First-principles data

orthorhombic TeO₂ (space group Ima2, No. 46) by ωB97X => calculated direct gap Eg,dir 8.420 eV [lab value: TeO2 (alpha-TeO2 (paratellurite), P41212): smallest direct gap = 3.79 eV (powder, diffuse reflectance spectroscopy)]
monoclinic lanthanum niobium oxide (LaNbO₄) (space group P2/c, No. 13), (010) slab, film 11.3 angstroms in thickness by hybrid DFT (HSE06) => calculated direct gap Eg,dir 5.266 eV [lab value: bulk LaNbO4 (monoclinic fergusonite, C2/c): band gap = 4.35 eV (powder, UV-vis diffuse reflectance)]
tetragonal intermetallic Pd₂Pt (space group I4/mmm, No. 139) by DFT (r2SCAN) => palladium 4d density of states at the Fermi energy per eV per palladium atom 1.26, platinum 5d density of states at the Fermi energy per eV per platinum atom 1.35
trigonal Cd₂MgSe₂Te (space group P3m1, No. 156), Hᵢ⁰, cell size N_atoms = 24 by DFT (r2SCAN) => displacement d_max of the most displaced host atom 0.573 Å
orthorhombic praseodymium rhenium oxide (Pr₃ReO₇) (space group Cmcm, No. 63) by DFT (r2SCAN) => K/G 2.02, P-wave velocity VP 5.54 km/s, transverse sound velocity 3.03 km/s, Debye sound velocity vD 3.37 km/s, Debye temperature (ΘD) 413 K, κL,min 1.1 W/m·K
amorphous TiO2, interstitial N, mean over sites by hybrid DFT (HSE06) (remark: this method failed its lab check; a learned potential made the glass) => effective U for charge state 0 0.57 eV, effective U for charge state -1 0.85 eV, effective U for charge state -2 -1.55 eV
monoclinic C₁₄H₁₂Br₂N₂Pb (space group C2/c, No. 15) by r²SCAN+rVV10 => ΔEf -0.13 eV per atom
Lu5GaS9 (space group P-1), Mg on Ga's site by r²SCAN with HSE06 band edges => (3+/0) CTL above the VBM 0.32 eV, (3+/0) CTL below the CBM 2.43 eV, (0/-) CTL above the VBM 0.64 eV, (0/-) CTL below the CBM 2.12 eV
amorphous ZrO2, Eu on Zr's site by hybrid DFT (HSE06) (remark: this method missed its lab check; a learned potential made the glass) => standard deviation of the vertical 0 → -1 trap level above the valence band edge, taken over sites 0.34 eV, standard deviation of the vertical -1 → -2 trap level above the valence band edge, taken over sites 0.29 eV, standard deviation of the vertical -2 → -1 trap level above the valence band edge, taken over sites 0.52 eV
Cu3ZnV4O14 (space group P1) by r²SCANh => calculated minimum direct energy gap 2.88 eV, volumetric mass density 3.91 g/cc, E_hull (compound itself excluded from the hull) 2 meV/atom
rhombohedral gallium sulfide (Ga₂S₃) (space group R-3m, No. 166), positive charge carriers (holes) by r²SCAN + SOC (remark: The undoped crystal's own electrons and holes change the coefficient by 10 μV/K or more up to 10¹⁹ per cm³ at 600 K and up to 10²⁰ at 900 K, and the second set's often at heavier doping and lower temperature too. Those values, of which some even have their sign reversed, hang on the gap, and on giving electrons and holes the same relaxation time. r2SCAN usually makes a gap too narrow) => 600 K Seebeck coefficient when doped to 1e+19 carriers per cubic centimeter 505 μV K⁻¹, 600 K Seebeck coefficient when doped to 1e+20 carriers per cubic centimeter 347 μV K⁻¹, 600 K Seebeck coefficient when doped to 1e+21 carriers per cubic centimeter 164 μV K⁻¹
triclinic C₆H₉BrN₄O (space group P-1, No. 2) by r²SCAN+rVV10 => conduction-band density-of-states effective mass 4.3 m_e, Nc at 300 K 2.2e+20 cm⁻³, splitting between the lowest and second-lowest conduction bands 0.19 eV, effective hole mass 4.5 m_e, valence-band density-of-states effective mass 9.0 m_e, valence-band effective DOS at 300 K 6.8e+20 cm⁻³